We ran r2SCAN on Pd6Au3Zn (P2_1/m) and found that its states at the Fermi level is 0.67 per eV per atom. When Cu2In2Se3S (C2) is calculated with r2SCAN, the electron-phonon coupling λ with 0.05 holes per atom in r2SCAN is 0.114, the logarithmic mean energy of the phonons that couple with 0.05 holes per atom in r2SCAN is 10.0 meV, the superconducting temperature by anisotropic theory with 0.05 holes per atom in r2SCAN is 0.0 K and the superconducting temperature with 0.05 holes per atom in r2SCAN is 0.0 K. In experiments on unstrained PbO2 (P42/mnm), the volume is 13.88 Å³/atom (diffraction). When beta-PbO2 (P42/mnm) (+1% biaxial strain in the (001) plane) is calculated with SCAN+rVV10, the volume is 14.2 Å³/atom. When FePd6Sb (P4/mmm) is calculated with r2SCAN, the sizes of spin moments (with spin-orbit coupling, Fe) is 3.64 μB. When Hf5S3Se5Te2 (P3m1) (+1.5% biaxial strain in the (0001) plane) is calculated with r2SCAN+D3(BJ), the volume is 26.0 Å³/atom. When Pt5Au (P4/mmm) is calculated with SevenNet-0 (machine-learned potential), the lowest optical phonon at the zone centre (negative if imaginary) is 40.44 cm⁻¹. We ran r2SCAN on a dilute Ga solute in TaW (Pm-3m) (remark: it replaces W; with a chemical potential of -0.18 eV for the replaced atom) and found that its heat of solution from its element is -0.34 eV. When C14 TiCr2 is calculated with Meep, on r2SCAN, the wire-grid extinction ratio at 365 nm is 40.3 dB and the wire-grid transmittance at 365 nm is 65 %. We ran SevenNet-l3i5 (machine-learned potential) on Rb3SeF (Pm-3m) and found that its volume is 32.4 Å³/atom. When ferroelectric orthorhombic ZrO2(100) with a C40 NbGe2(10-11) overlayer is calculated with r2SCAN+rVV10 (remark: this method failed a lab check: work of separation), the work of separation is 1.18 J/m². When Y3Rh2In3 (P-62m) is calculated with r2SCAN, the reflectance (450 nm) is 47 %, the reflectance (550 nm) is 51 %, the reflectance (633 nm) is 59 % and the reflectance (650 nm) is 60 %. We ran PBEsol on MgAgAlSe3 (Cc) (remark: doubtful: it relaxed to a cell whose proportions differ from the given one's by over 8%) and found that its hole mass (harmonic mean over directions) is 0.543 m_e and its energy relative to the Cm order with 71% unlike pairs is -8.485 meV/atom. When Ca2Ag2Si (C2/c) is calculated with r2SCAN, the plasma frequency is 2.03 eV, the rms Fermi velocity is 3.73 ×10⁵ m/s, the resistivity times mean free path is 47.9 ×10⁻¹⁶ Ω m², the lowest plasma frequency is 1.67 eV, the highest plasma frequency is 2.42 eV and the resistivity times mean free path along best axis is 38.8 ×10⁻¹⁶ Ω m². When Hf4Pt4Zn3Cd (P-1) (+1.2% equibiaxial strain in (010)) is calculated with AM05, the density of states within about 0.4 eV of the Fermi level is 0.430 states/eV per atom. When BaRh2Ga5 (Immm) is calculated with r2SCAN, the nearest neighbours (Rh–Ga) is 2.35 Å and the nearest neighbours (Ba–Ga) is 3.50 Å. When mobile holes (h⁺) in ordered In0.75Ga0.25P (P-43m) is calculated with r2SCAN with spin–orbit coupling, the highest power factor over relaxation time (300 K) is 15 ×10¹⁰ W/(m K² s), the highest power factor over relaxation time (600 K) is 43 ×10¹⁰ W/(m K² s) and the highest power factor over relaxation time (900 K) is 78 ×10¹⁰ W/(m K² s). We ran r2SCAN on the (110) facet of zinc-blende gallium(III) nitride (F-43m) (GaN termination above GaN) and found that its calculated gap at face is 2.00 eV. We ran PBEsol on La2YSn (P4/mmm) and found that its bulk modulus is 50 GPa. We ran r2SCAN+rVV10 with HSE06 band edges on rock-salt NiO(100) on a cubic CrN(100) substrate and found that its valence offset (film less substrate) is -1.59 eV and its conduction offset (film less substrate) is 1.42 eV. When Nb2PtBe2 (P4/mbm) is calculated with r2SCAN, the field gradient Vzz (Nb) is -5.94 ×10²¹ V/m², the field gradient's asymmetry (Nb) is 0.56, the quadrupole coupling size (Nb) is 46.0 MHz, the highest NQR line (Nb) is 7.46 MHz and the field gradient Vzz (Be) is 0.03 ×10²¹ V/m². When Mg4Ir2GeSi (P-6m2) is calculated with r2SCAN, the phonon energy below which half of the resistivity at 77 K lies is 12 meV. We ran r2SCAN with HSE06 band edges on V_Si in BeZnSi2P4 (I-4) (2b (0, 0, 0.5)) (remark: further charges may be stable) and found that its transition level above valence band (+2/+1) is 0.43 eV, its transition level below conduction band (+2/+1) is 1.54 eV, its transition level above valence band (+1/0) is 0.68 eV, its transition level below conduction band (+1/0) is 1.29 eV, its transition level above valence band (0/-3) is 1.94 eV and its transition level below conduction band (0/-3) is 0.03 eV. When CaZrIr2 (P4/mmm) is calculated with r2SCAN, the electrons per atom (filled shells, Zr 4d) is 3.0, the band centre from the Fermi level (filled shells, Zr 4d) is -3.37 eV, the electrons per atom (filled shells, Ir 5d) is 8.2 and the band centre from the Fermi level (filled shells, Ir 5d) is -2.61 eV. We ran r2SCAN on the (110) facet of YTaIr2Sb2 (Pmn2_1) and found that its surface energy is 1.66 J/m2.